DFT results

At the r²SCAN level, δ-Ni2Al3 (space group P-3m1) (remark: without LO-TO splitting) shows a highest-frequency Γ mode without LO–TO splitting of 388 cm⁻¹.
According to LDA, Mn$_{3}$ZnGe$_{2}$ (space group P6/mmm) (remark: doubtful; without LO-TO splitting) has a highest-frequency Γ mode without LO–TO splitting of 346 cm⁻¹.
At the HSE06 level, Cu3N (space group Pm-3m) (+1.5% biaxial strain in the (001) plane) (remark: without LO-TO splitting) shows a highest-frequency Γ mode without LO–TO splitting of 689 cm⁻¹. Experiment gives Cu3N (cubic anti-ReO3, Pm-3m) a highest zone-centre phonon of 629.1 cm⁻¹ (film, FTIR reflectivity and transmissivity).
At the HSE06 level, GdIr2Ga2 (space group I4/mmm) (+2% uniaxial strain along [001]) (remark: without LO-TO splitting) shows a highest-frequency Γ mode without LO–TO splitting of 258 cm⁻¹.
At the HISS level, RhP (space group P6$_{3}$/mmc) (remark: without LO-TO splitting) shows a highest-frequency Γ mode without LO–TO splitting of 351 cm⁻¹.
At the PBEsol level, HfPtSi (space group P63mc) (remark: without LO-TO splitting) shows a highest-frequency Γ mode without LO–TO splitting of 324 cm⁻¹.
At the r2SCAN+U level, CaMnTi(PO$_{4}$)$_{3}$ (space group Cc) (remark: without LO-TO splitting) shows a highest-frequency Γ mode without LO–TO splitting of 1196 cm⁻¹.
According to r²SCAN, TaAsO$_{4}$ (space group P-1) (remark: without LO-TO splitting) has a highest-frequency Γ mode without LO–TO splitting of 952 cm⁻¹.
At the PET-OMAD-S+D3(BJ) (machine-learned potential) level, PbBrI (space group R-3m) (-1% biaxial strain in the (0001) plane) (remark: without LO-TO splitting) shows a highest-frequency Γ mode without LO–TO splitting of 138 cm⁻¹.
At the PET-OMat-S (machine-learned potential) level, Th$_{3}$As$_{4}$ (space group R-3m) (remark: without LO-TO splitting) shows a highest-frequency Γ mode without LO–TO splitting of 186 cm⁻¹.
According to r2SCAN+U, Rb$_{2}$V$_{3}$O$_{8}$ (space group P4bm) (remark: without LO-TO splitting) has a highest-frequency Γ mode without LO–TO splitting of 1012 cm⁻¹.
At the r2SCAN+U level, Na2UF6 (space group P-3) (remark: without LO-TO splitting) shows a highest-frequency Γ mode without LO–TO splitting of 498 cm⁻¹.
At the PBEsol level, Ba$_{6}$NiAg (space group P-31c) (remark: without LO-TO splitting) shows a highest-frequency Γ mode without LO–TO splitting of 106 cm⁻¹.
At the MACE-MPA-0 (machine-learned potential) level, CaPt$_{2}$GaPb (space group P4/nmm) (remark: without LO-TO splitting) shows a highest-frequency Γ mode without LO–TO splitting of 182 cm⁻¹.
According to r2SCAN+rVV10, BeTe (space group R-3m) (remark: without LO-TO splitting) has a highest-frequency Γ mode without LO–TO splitting of 471 cm⁻¹. As measured, BeTe (F-43m) has a highest zone-centre phonon of 461 cm⁻¹ (film, Raman scattering).
At the PBEsol+D3(BJ) level, BTe (space group P-3m1) (remark: without LO-TO splitting) shows a highest-frequency Γ mode without LO–TO splitting of 1008 cm⁻¹.
According to MACE-MPA-0 (machine-learned potential), Ca$_{3}$Ga$_{2}$As$_{4}$ (space group C2/c) (remark: without LO-TO splitting) has a highest-frequency Γ mode without LO–TO splitting of 241 cm⁻¹.
According to PET-MAD-S 1.6 (machine-learned potential), Pt$_{3}$AuAs$_{8}$ (space group R-3) (remark: without LO-TO splitting) has a highest-frequency Γ mode without LO–TO splitting of 272 cm⁻¹.
At the MACE-MPA-0 (machine-learned potential) level, NbFeIr2 (space group P4/mmm) (remark: without LO-TO splitting) shows a highest-frequency Γ mode without LO–TO splitting of 188 cm⁻¹.
At the r2SCAN+rVV10 level, Zn(AsF$_{6}$)$_{2}$ (space group P-1) (remark: without LO-TO splitting) shows a highest-frequency Γ mode without LO–TO splitting of 772 cm⁻¹.
At the PET-OMat-S (machine-learned potential) level, Pt$_{3}$GeSi$_{2}$ (space group Cm) (remark: without LO-TO splitting) shows a highest-frequency Γ mode without LO–TO splitting of 320 cm⁻¹.
At the r2SCAN+rVV10 level, BaMnS$_{2}$ (space group Pnma) (remark: without LO-TO splitting) shows a highest-frequency Γ mode without LO–TO splitting of 407 cm⁻¹.
According to HSE06, WPt$_{5}$ (space group P-62m) (at 6 GPa) (remark: without LO-TO splitting) has a highest-frequency Γ mode without LO–TO splitting of 198 cm⁻¹.
At the PBEsol level, L12 VPd$_{3}$ (remark: not the ground state; without LO-TO splitting) shows a highest-frequency Γ mode without LO–TO splitting of 222 cm⁻¹.